Compound, Symmetry, System, Functional, Remark, Result, experiment
Pt5Cu, No. 65, -, MACE-MPA-0 (machine-learned potential), -, formation energy from the elements -0.07 eV/atom, -
Ba4Bi2O9, P-1, holes, r²SCAN with spin–orbit coupling, "The undoped crystal's own electrons and holes change the coefficient by 10 μV/K or more up to 10¹⁸ per cm³ at 900 K, and the second set's often at heavier doping and lower temperature too. Those values hang on the gap, and on giving electrons and holes the same relaxation time. r2SCAN usually makes a gap too narrow; The holes are so heavy that they may hop rather than move in bands, which the calculation assumes", Seebeck coefficient at 600 K and a carrier concentration of 1e+18 cm⁻³ 754 μV/K; Seebeck coefficient at 600 K and a carrier concentration of 1e+19 cm⁻³ 556 μV/K; Seebeck coefficient at 600 K and a carrier concentration of 1e+20 cm⁻³ 358 μV/K; Seebeck coefficient at 600 K and a carrier concentration of 1e+21 cm⁻³ 161 μV/K, -
TaVO4, No. 109, "(100) face, terminated by O over TaVO2", r²SCAN+U, -, occupied surface-state energy relative to the VBM 0.58 eV; mean of the two principal surface stresses (tension positive) 1.0 N/m, -
Am2Hf2O7, No. 227, -, DFT-r2SCAN, -, distance between the nearest hafnium and oxygen atoms 2.08 Å; distance between the nearest americium and oxygen atoms 2.30 Å, -
CuN3, No. 141, -, r²SCAN+rVV10 shifted to the HSE06 gap, -, "n(E ⊥ c) at 589 nm 2.48; n (E ∥ c, λ = 589 nm) 3.72", -
InSb2S4F, No. 12, free carriers (electrons), r²SCAN with spin–orbit coupling, -, Seebeck coefficient at 300 K and a carrier concentration of 1e+18 cm⁻³ -428 μV/K; Seebeck coefficient at 300 K and a carrier concentration of 1e+19 cm⁻³ -237 μV/K; Seebeck coefficient at 300 K and a carrier concentration of 1e+20 cm⁻³ -83 μV/K; Seebeck coefficient at 300 K and a carrier concentration of 1e+21 cm⁻³ -33 μV/K, -
VMnRuPt, Pmmm, -, DFT-r2SCAN, -, saturation magnetisation μ_0M_s 0.62 T; spin polarization P at the Fermi energy -15 %, -
Na3Ce5Cl18, No. 174, -, r²SCAN+U, -, spin splitting between the valence band edges 0.31 eV; opposite-spin CBM relative to the overall CBM 0.20 eV, -
La8RuRh2Pt, No. 10, -, DFT-r2SCAN, -, average Bader charge of La 1.05 e; average Bader charge of Ru -2.10 e; average Bader charge of Rh -2.07 e; average Bader charge of Pt -2.16 e, -
RbLiUCl6, No. 163, -, r²SCAN+U, -, energy above the ground-state hull 4 meV atom⁻¹; mass per unit volume 3.10 g cm⁻³, -
SrYIr4, No. 216, in the CaYIr4 lattice, DFT-HSE06, -, DOS within ~0.2 eV of E_F 0.686 states/eV per atom, -
Zr3MnCuAs4, No. 186, -, DFT-r2SCAN, -, formation energy from the elements -0.92 eV/atom, -
MgTaAu6, No. 123, -, OFR2, -, volume per atom 17.2 Å3/atom, -
Cs2NaMnH6, No. 164, "(11-20) face, 6.2 Å thick layer", PBEsol+DMFT, -, largest local d moment surviving at long times in the paramagnet 3.435 Bohr magnetons; maximum instantaneous local moment of a d shell 3.610 Bohr magnetons, -
FeTe4, No. 14, -, r²SCAN+rVV10, -, largest atomic magnetic moment 2.06 Bohr magnetons; saturation magnetisation μ_0M_s 0.00 T; absolute spin polarisation at the Fermi level 0.00 %; energetic preference for ferromagnetism over the lowest-lying alternative ordering -34 meV per magnetic atom, -
L21 Fe2TaAl, -, at T = 600 K, DFT-r2SCAN, -, frequency at which the normalised accumulated lattice thermal conductivity for 100 nm crystallites reaches 50% 116 cm-1; frequency at which the normalised accumulated lattice thermal conductivity for 100 nm crystallites reaches 90% 275 cm-1, -
FrK4F5, No. 12, -, DFT-r2SCAN, -, principal EFG component V_zz at the Fr site 15.8 ×10²¹ V/m²; Fr quadrupolar asymmetry parameter η_Q 0.78, -
CuC10N4H4S4Cl2, No. 2, -, r²SCAN+rVV10, -, energy above the ground-state hull 293 meV atom⁻¹; cohesive energy per atom 4.93 eV/atom; mass per unit volume 2.21 g cm⁻³, -
CaCu2Ga2, No. 139, -, DFT-r2SCAN, -, incompressibility 78 GPa, -
V2Mo3, No. 166, "(10-11) face, 7.2 Å thick layer", DFT-r2SCAN, -, work function 3.68 eV, -
CuGaOS, No. 14, -, DFT-r2SCAN, -, calculated minimum vertical gap between the valence and conduction bands 0.44 eV, -
Si4GeSn3, Pmm2, -, DFT-r2SCAN, -, a-axis lattice constant 4.170 Å; b-axis lattice constant 8.250 Å; c lattice constant 5.930 Å; mass per unit volume 4.405 g cm⁻³; average nearest-neighbor distance 2.490 Å; shortest bond length from Ge to its first coordination sphere 2.468 Å, -
Ca3La2Rh2, C2/m, -, DFT-r2SCAN, -, N_3d(E_F) of Ca in states/(eV·Ca atom) 0.31; N_5d(E_F) of La in states/(eV·La atom) 0.60; N_4f(E_F) of La in states/(eV·La atom) 0.037; N_4d(E_F) of Rh in states/(eV·Rh atom) 0.13, -
ordered Sr0.25Ca0.75Te, No. 65, "F-on-Te substitution, 4h site at (0.26, 0, 0.5), under the most favorable growth conditions for the defect", r²SCAN+rVV10 with HSE06 band edges, -, E_form at the VBM (q = +1) -0.80 eV; E_form at the VBM (q = 0) 1.47 eV, -
In4Se, No. 87, -, r²SCAN+rVV10, -, CIE L* 87; colour parameter a* -1; color parameter b* -1; chroma C* 2, -
Sc3IrIn2, No. 65, -, DFT-r2SCAN, -, bulk resistivity times mean free path along the axis where the product is largest 44.0 ×10⁻¹⁶ Ω m², -
cubic SrSnO3, Pm-3m, (211) surface, DFT-r2SCAN, -, surface energy σ 1.47 J/m², -
NbFeAl, No. 74, -, DFT-r2SCAN, -, principal EFG component V_zz at the Al site 1.54 ×10²¹ V/m²; Al quadrupolar asymmetry parameter η_Q 0.75; absolute value of the nuclear quadrupole coupling constant of aluminum 5.45 MHz; highest nuclear quadrupole resonance frequency of aluminum 1.50 MHz, -
1T-SnSe2, P-3m1, at 300 K, r²SCAN+rVV10, -, κ_L 7.0 W/m-K; κ_L (isotopically pure) 7.1 W/m-K; phonon thermal conductivity κ_ph in grains of size 100 nm 4.6 W/m-K; thermal diffusivity due to phonons 4.6 mm²/s; volumetric specific heat at constant volume 1.51 MJ/(m³ K); C_v-weighted anharmonic phonon linewidth as % of frequency 1.5, "thermal conductivity 0.9 W/(m K) (single crystal, along c, 300 K, laser flash)"
EuAl2Se4, No. 66, -, r²SCAN+rVV10 shifted to the HSE06 gap, -, "real part of the refractive index for E ∥ a at 589 nm 2.31; refractive index at 589 nm for light polarized along b 2.24; n (E ∥ c, λ = 589 nm) 2.24", -
AlTaO4, No. 12, -, DFT-r2SCAN, -, formation energy from the elements -3.20 eV/atom, -
AuTe2Cl, No. 63, mobile holes (h⁺), r²SCAN with spin–orbit coupling, "The undoped crystal's own electrons and holes change the coefficient by 10 μV/K or more up to 10²⁰ per cm³ at 300 K, up to 10²⁰ at 600 K and up to 10²⁰ at 900 K, and the second set's often at heavier doping and lower temperature too. Those values, of which some even have their sign reversed, hang on the overlap, and on giving electrons and holes the same relaxation time. r2SCAN can close a real gap. HSE06 gives these bands no gap", Seebeck coefficient at 600 K and a carrier concentration of 1e+19 cm⁻³ -2 μV/K; Seebeck coefficient at 600 K and a carrier concentration of 1e+20 cm⁻³ 13 μV/K; Seebeck coefficient at 600 K and a carrier concentration of 1e+21 cm⁻³ 31 μV/K, -